Calculated properties

* Hf3S in R-3c: PET-OMat-S (machine-learned potential) frequency of the lowest Γ-point optical mode (negative values denote imaginary frequencies) 56.50 cm-1
* Mn2CoIr9 in P4/mmm: DFT (r2SCAN) average Bader volume of Mn 8.9 Å³, average Bader volume of Co 9.3 Å³, average Bader volume of Ir 15.4 Å³
* manganic fluoride (MnF₃) in No. 150: hybrid DFT (HSE06) maximum absolute site-projected moment within Mn spheres 3.33 μ_B; vs experimental value: MnF3 (monoclinic, C2/c): ordered moment 4 μB (for Mn, neutron diffraction)
* Br8 Na1 V3 in No. 166: r²SCAN+U+rVV10 V 3d electron count per atom (filled states) 3.6, normalized first moment of the occupied V 3d projected density of states about EF -1.44 eV, Br 4p electron count per atom (filled states) 5.5, normalized first moment of the occupied Br 4p projected density of states about EF -3.07 eV
* half-Heusler ZrCoBi(100)/tetragonal Cu₂CdSiTe₄(001) interface: r²SCAN+rVV10 with HSE06 band edges valence band discontinuity ΔEv (positive if higher in the film) 0.0990 eV, conduction band discontinuity ΔEc (positive if higher in the film) 0.255 eV
* Mo1 O6 Ra2 Y1 in No. 225, under biaxial strain of -1.5% in the (001) plane: DFT-PBEsol frequency of the lowest Γ-point optical mode (negative values denote imaginary frequencies) 86.66 cm-1
* Mn2 O8 Sr1 V2 in No. 110: r²SCAN+U average volume per atom 12.9 Å³ per atom
* 2H-LiNbS₂ in No. 194, electrons as charge carriers: r²SCAN+SOC (remark: The undoped crystal's own electrons and holes change the coefficient by 10 μV/K or more up to 10¹⁹ per cm³ at 900 K, and the second set's often at heavier doping and lower temperature too. Those values hang on the gap, and on giving electrons and holes the same relaxation time. r2SCAN usually makes a gap too narrow. HSE06 gives these bands a gap of 1.14 eV) maximum S²σ/τ at room temperature 19 ×10¹⁰ W/(m K² s), maximum S²σ/τ at 600 K 53 ×10¹⁰ W/(m K² s), maximum S²σ/τ at 900 K 82 ×10¹⁰ W/(m K² s)
* Bi1 In1 S3 in No. 11: r²SCAN0 computed Eg (direct) 3.136 eV; vs experimental value: Bi1 In1 S3 (Pnma): band gap 1.3 eV (film, 500 nm, optical absorption)
* Ca1 Cu1 Sn2 Zn1 in No. 119: DFT (r2SCAN) abs(CQ) for Cu 6.92 MHz, position of the highest-frequency peak in the copper NQR spectrum 3.46 MHz, main component Vzz of the EFG tensor at Zn -2.03 ×10²¹ V/m², EFG asymmetry parameter η at the Zn site 0.00, abs(CQ) for Zn 6.00 MHz, position of the highest-frequency peak in the zinc NQR spectrum 1.80 MHz
* Cs2CeP2S7 in C2: r²SCAN+rVV10 S 3p electron count per atom (filled states) 4.7, VBM-referenced center of mass of the occupied S 3p partial DOS -3.12 eV
* CaSc2Se4 in P2/m, at 300 K: r²SCAN+rVV10 frequency at 50% cumulative lattice thermal conductivity 68 cm-1, frequency at 90% cumulative lattice thermal conductivity 155 cm-1
* N4 Sc1 Ti3 in No. 12: DFT (r2SCAN) formation enthalpy -1.97 eV/atom
* Bi1 O3 Y1 in No. 15: DFT (r2SCAN) Y 4d electron count per atom (filled states) 1.2, VBM-referenced center of mass of the occupied Y 4d partial DOS -2.41 eV, Bi 6s electron count per atom (filled states) 1.7, VBM-referenced center of mass of the occupied Bi 6s partial DOS -7.85 eV, Bi 6p electron count per atom (filled states) 1.4, VBM-referenced center of mass of the occupied Bi 6p partial DOS -2.81 eV
* O6 Pd1 Rh2 Zn1 in No. 65: DFT (r2SCAN) L* (CIELAB colour) 62, a* -6, b* -4, CIE 1976 a,b chroma 7
* bismuth tellurium chloride (BiTeCl) in No. 186, temp. 600 K: r²SCAN+rVV10 κL 1.2 W/(m·K), κ_lat without phonon-isotope scattering 1.2 W/(m·K), lattice thermal conductivity at a crystallite size of 100 nm 0.93 W/(m·K), lattice thermal diffusivity 0.94 mm²/s, heat capacity at constant volume (Cv) 1.25 MJ/(m³ K), anharmonic phonon line width in % of frequency (heat-capacity-weighted average) 6.4
* Al4 Au1 Fe3 in No. 123: DFT (r2SCAN) average volume per atom 13.1 Å³ per atom
* a-Al–O (40 at.% Al and 60 at.% O), substitutional Pb impurity at the Al site, EF = E_VBM, μ_Pb = E(fcc Pb), μ_Al = E(fcc Al), energies per atom, average over sites: DFT (r2SCAN) (remark: the same calculation in HSE06 failed its lab check; a learned potential made the glass) defect formation energy E_f in the +1 charge state 5.84 eV, defect formation energy E_f in the 0 charge state 7.13 eV, defect formation energy E_f in the -1 charge state 8.22 eV
* As2 Cu1 Yb1 in No. 129: DFT (r2SCAN) Yb 5d electron count per atom (filled states) 2.1, Yb 4f electron count per atom (filled states) 13.6, normalized first moment of the occupied Yb 4f projected density of states about EF -0.46 eV, Cu 3d electron count per atom (filled states) 9.7, normalized first moment of the occupied Cu 3d projected density of states about EF -3.15 eV, As 4s electron count per atom (filled states) 1.5
* LuYO4 in Cm: DFT-PBEsol a-axis lattice constant 6.761 angstrom, length of lattice vector b 3.635 angstrom, lattice constant c 6.055 angstrom, crystallographic density Dx 7.356 g/cm^3, mean nearest-neighbour (NN) spacing 1.969 angstrom, conventional unit cell angle β 95.88 degrees
* Ba6Te5Se in C2/m, electrons: HSE06+SOC thermoelectric power (TEP) at 600 K with doping of 1e+18 per cubic centimetre -577 uV/K, thermoelectric power (TEP) at 600 K with doping of 1e+19 per cubic centimetre -380 uV/K, thermoelectric power (TEP) at 600 K with doping of 1e+20 per cubic centimetre -190 uV/K, thermoelectric power (TEP) at 600 K with doping of 1e+21 per cubic centimetre -53 uV/K
* ordered CdSe₀.₆Te₀.₄ in No. 44, under biaxial strain of -0.8% in the (010) plane: PET-OMAD-S+D3(BJ) (machine-learned potential) (remark: without LO-TO splitting) highest optical phonon frequency at Γ 202 cm-1
* In1 Ir1 Mg1 Ti1 in No. 99: DFT (r2SCAN) Ti 3d electron count per atom (filled states) 2.9, normalized first moment of the occupied Ti 3d projected density of states about EF -2.39 eV, Ir 5d electron count per atom (filled states) 8.2, normalized first moment of the occupied Ir 5d projected density of states about EF -3.42 eV, In 5s electron count per atom (filled states) 1.2, normalized first moment of the occupied In 5s projected density of states about EF -6.13 eV
* Zr2Ir3Pt3 in Pmmm: DFT (r2SCAN) average Bader volume of Zr 11.1 Å³, average Bader volume of Ir 17.3 Å³, average Bader volume of Pt 17.4 Å³